Calculated properties

| Crystal | Symmetry | Case | measured | Theory | Remark | Result |
|---|---|---|---|---|---|---|
| Cd4Hg3S6Se | R3m | - | - | WC | doubtful: it includes the strain energy of another functional's geometry | formation energy -0.5 eV per atom |
| KAgBiCl6 | No. 5 | - | - | r2SCAN+rVV10 shifted to the HSE06 gap | - | refractive index at 589 nm for light polarized at 37° to a 1.79; refractive index (589 nm, 41° from c) 2.10; refractive index along the b axis at 589 nm 2.15 |
| Ir2Si | No. 225 | - | - | PET-OMat-S (machine-learned potential) | - | frequency of the lowest Γ-point optical mode (negative values denote imaginary frequencies) 136.1 cm⁻¹ |
| delafossite PdCrO2 | - | - | - | DFT-LDA | - | elastic modulus C33 629 GPa; elastic modulus C44 60.4 GPa; elastic modulus C66 45.3 GPa |
| Na3DyCl6 | No. 14 | Ca incorporated on the Dy sublattice (CaDy) | - | r2SCAN+rVV10 with HSE06 band edges | further charges may be stable | ZPL (e⁻ capture at q = 0) 4.88 eV; lattice reorganization energy λ (e⁻ capture, initial q = 0) 2.03 eV; ⟨ħω⟩ (e⁻ capture, initial q = 0) 27 meV; lower bound on the HR factor for electron capture at charge 0 75.8; classical electron capture barrier ΔE_b (initial charge 0) 1.00 eV; free-to-bound emission peak (radiative electron capture, initial q = 0) 2.85 eV |
| Cu2InAlSe4 | No. 121 | positive charge carriers (holes) | - | r2SCAN+SOC | The undoped crystal's own electrons and holes change the coefficient by 10 μV/K or more up to 10¹⁹ per cm³ at 600 K and up to 10¹⁹ at 900 K, and the second set's often at heavier doping and lower temperature too. Those values, of which some even have their sign reversed, hang on the gap, and on giving electrons and holes the same relaxation time. r2SCAN usually makes a gap too narrow. HSE06 gives these bands a gap of 1.14 eV | largest ratio of power factor to scattering time at 300 K with a thermopower of at least 100 μV/K in magnitude 13 ×10¹⁰ W/(m K² s) |
| (100)-oriented beta-hafnium surface | - | - | Hf (Im-3m): work function 3.53 eV (above the allotropic transition point) | r²SCAN | - | WF 3.2 eV |
| Sb2Se3 (antimony triselenide) | No. 157 | - | Sb2Se3 (Pnma): formation enthalpy -128 kJ/mol, or -0.265 eV per atom (at 298.15 K, by direct synthesis calorimetry) | optB86b-vdW | - | formation energy -0.1 eV per atom |
| NaRb4NBr2 | No. 166 | - | - | r²SCAN | - | formation energy -0.7 eV per atom |
| BaScBSe4 | No. 11 | - | - | r²SCAN | - | calculated energy gap 1.3 eV |
| Cu2In4SbAsTe4 | No. 21 | - | - | r²SCAN | - | frequency of the lowest Γ-point optical mode (negative values denote imaginary frequencies) 41.06 cm⁻¹ |
| CuMgVO4 | Cmcm | - | - | r²SCAN | - | shear modulus 54 GPa; Young's modulus E 142 GPa |